DFT results

MgSeO4 (No. 63) | r²SCAN | rms displacement at 298 K (Mg, a) 0.090 Å | rms displacement at 298 K (Mg, b) 0.083 Å | rms displacement at 298 K (Mg, c) 0.081 Å | rms displacement at 298 K (Se, a) 0.063 Å | rms displacement at 298 K (Se, b) 0.068 Å | rms displacement at 298 K (Se, c) 0.078 Å
AsNO (No. 81), lattice parameters set to PNO values | r²SCAN (remark: doubtful: two programs disagree under PBEsol) | theoretical band gap 2.44 eV
Cu2As2O7 (C2/m) | r²SCAN | formation energy -1.05 eV per atom
Sr2Zn3AlGe4 (No. 115) | r²SCAN | states at the Fermi level 0.15 per eV per atom
double perovskite Sr2AlNbO6 | G0W0 with spin-orbit coupling | theoretical band gap 5.06 eV
Na4BeP2 (No. 166) | r2SCAN shifted to the HSE06 gap | theoretical onset above band gap 0.84 eV | onset of direct absorption at 10 per μm 3.13 eV | direct absorption at 589 nm 0.18 per μm | efficiency of an ideal solar cell 0.5 μm thick by direct absorption 10.0 %
Ag2InGaO4 (No. 164), In-on-Ag antisite (In_Ag), in equilibrium with the host's decomposition products | r2SCAN with HSE06 band edges (remark: further charges may be stable) | formation energy with Fermi level in mid gap 2.82 eV
Ru2GaB (No. 63) | r²SCAN | interband ε2 (3 eV) 15 | interband ε2 (5 eV) 11
BaYPt10 (No. 47) | r²SCAN | formation energy -0.65 eV per atom
Er3Si5 on O-terminated diamond(111) | r²SCAN | interface energy -5.78 J/m²
Y4SbTe2S (No. 10) | r2SCAN+rVV10 | states at the Fermi level 0.41 per eV per atom
MgPt9Ga2 (No. 123) | r²SCAN | mean interband ε2 from 800 to 2500 nm 35
C16H14O2 (No. 4) | r2SCAN+rVV10 | theoretical band gap 3.11 eV
SrGa2Si2 (No. 164) | r²SCAN | reflectance (450 nm) 55 % | reflectance (550 nm) 43 % | reflectance (633 nm) 46 % | reflectance (650 nm) 46 %
K3TbY2S6 (No. 12) | r2SCAN+rVV10 | distance to the next valence band 0.00 eV
YBiO3 (No. 161), Bi-site vacancy (V_Bi), growth conditions most conducive to defect formation | r2SCAN with HSE06 band edges | formation energy with Fermi level at valence band top (charge -3) 6.71 eV
Ba3Ti2O7 (No. 42), P = 5 GPa | GGA-PBEsol | lattice constant a 5.567 Å | lattice constant b 20.88 Å | lattice constant c 5.567 Å | density 6.363 g/cm³ | mean distance to the nearest neighbour 2.140 Å | shortest distance from Ba to its first shell of neighbours 2.660 Å
Si2Te3 (No. 1), temperature: 300 | Boltzmann equation in r2SCAN+rVV10 (remark: relaxed again to a b axis 6% shorter than its try's) | mean lattice thermal conductivity at 300 K by the Boltzmann equation in r2SCAN 0.81 W/(m K) | lattice thermal conductivity in its worst direction at 300 K by the Boltzmann equation in r2SCAN 0.43 W/(m K) | ratio of the best direction's lattice thermal conductivity to the worst's at 300 K by the Boltzmann equation in r2SCAN 2.54 | mean width of the phonons, as a share of their frequency, at 300 K by the Boltzmann equation in r2SCAN 1.20 % | share of the lattice thermal conductivity that is tunnelling between modes at 300 K by the Boltzmann equation in r2SCAN 8.23 %
CaGeN2(101)/BeO(10-10) heterostructure | r2SCAN+rVV10 with HSE06 band edges | valence offset (film less substrate) 3.21 eV | conduction offset (film less substrate) -2.38 eV
SrRhPdP2 (I-4m2) | r²SCAN | plasma frequency 3.62 eV | rms Fermi velocity 3.61 ×10⁵ m/s | resistivity times mean free path 17.1 ×10⁻¹⁶ Ω m² | lowest plasma frequency 2.85 eV | highest plasma frequency 4.80 eV | resistivity times mean free path along best axis 10.7 ×10⁻¹⁶ Ω m²
BaTaV2O8 (P1) | r2SCAN+U and HSE06 (remark: signs depend on the cell's orientation) | piezoelectric stress coefficient (e11) 1.12 C/m² | piezoelectric stress coefficient (e12) -0.77 C/m² | piezoelectric stress coefficient (e13) 0.12 C/m² | piezoelectric stress coefficient (e14) 0.12 C/m² | piezoelectric stress coefficient (e15) 1.44 C/m² | piezoelectric stress coefficient (e16) -1.47 C/m²
Rb2KAlH6 (Fm-3m) | HSE | theoretical band gap 3.98 eV
Ca2NbO4 (No. 55) | r2SCAN+DMFT at 600 K | magnetic ions' share of the states at the poorer edge of the gap by DMFT, taken as 0 if there is no gap or a wide band sets it 82 %
AgAlSiSe4 (No. 82), substitutional B on the Si site (B_Si), growth conditions most conducive to defect formation | r2SCAN+rVV10 with HSE06 band edges | formation energy with Fermi level at valence band top (charge 0) 1.30 eV | formation energy with Fermi level at valence band top (charge -1) 1.51 eV
Fe3Co2Pt4Ni3 (P2/m) | EAM (force field) (remark: without LO-TO splitting) | highest zone-center phonon 266 cm⁻¹
hexagonal Sc3In | r²SCAN | width of hyperbolic range 0.00 eV | mean interband ε2 from 800 to 2500 nm 29
Y (No. 42) | r²SCAN | electrons per atom (filled shells, Y 4d) 2.0 | band centre from the Fermi level (filled shells, Y 4d) -0.98 eV
Ta2NiSe7 (No. 12) | r2SCAN+SOC (remark: The undoped crystal's own electrons and holes change the coefficient by 10 μV/K or more up to 10²⁰ per cm³ at 300 K, up to 10²¹ at 600 K and up to 10²¹ at 900 K, and the second set's often at heavier doping and lower temperature too. Those values, of which some even have their sign reversed, hang on the overlap, and on giving electrons and holes the same relaxation time. r2SCAN can close a real gap. HSE06 gives these bands no gap) | undoped Seebeck coefficient (third, 300 K) 18 μV/K | undoped Seebeck coefficient (third, 600 K) 46 μV/K | undoped Seebeck coefficient (third, 900 K) 67 μV/K
Sb4(P2Se6)3 (No. 14) | r2SCAN+rVV10 | exfoliation energy 29.5 meV/Å² | exfoliation energy 75 meV/atom | layer ionisation energy 5.85 eV
LaSF (No. 129), substitutional Br on the F site (Br_F), 12.5% Br doping | DD-r2SCANH | theoretical widest gap near the Fermi level 2.631 eV | theoretical gap between filled and empty levels 2.631 eV; vs experiment: undoped LaSF (P4/nmm): band gap = 2.71 eV (powder, diffuse reflectance)
BaSrCu2S2F2 (No. 99) | r²SCAN | electron mass (in the ab plane) 0.37 m_e | electron mass (along c) 4.4 m_e
Mn2O3 (No. 148) | r2SCAN+U shifted to the HSE06 gap | refractive index at 589 nm (across c) 3.02 | refractive index at 589 nm (along c) 3.00; vs experiment: Mn2O3 (Ia-3): refractive index = 2.33 (at 589 nm, only one index listed); Mn2O3 (phase not stated): refractive index = 2.33 (at 589 nm)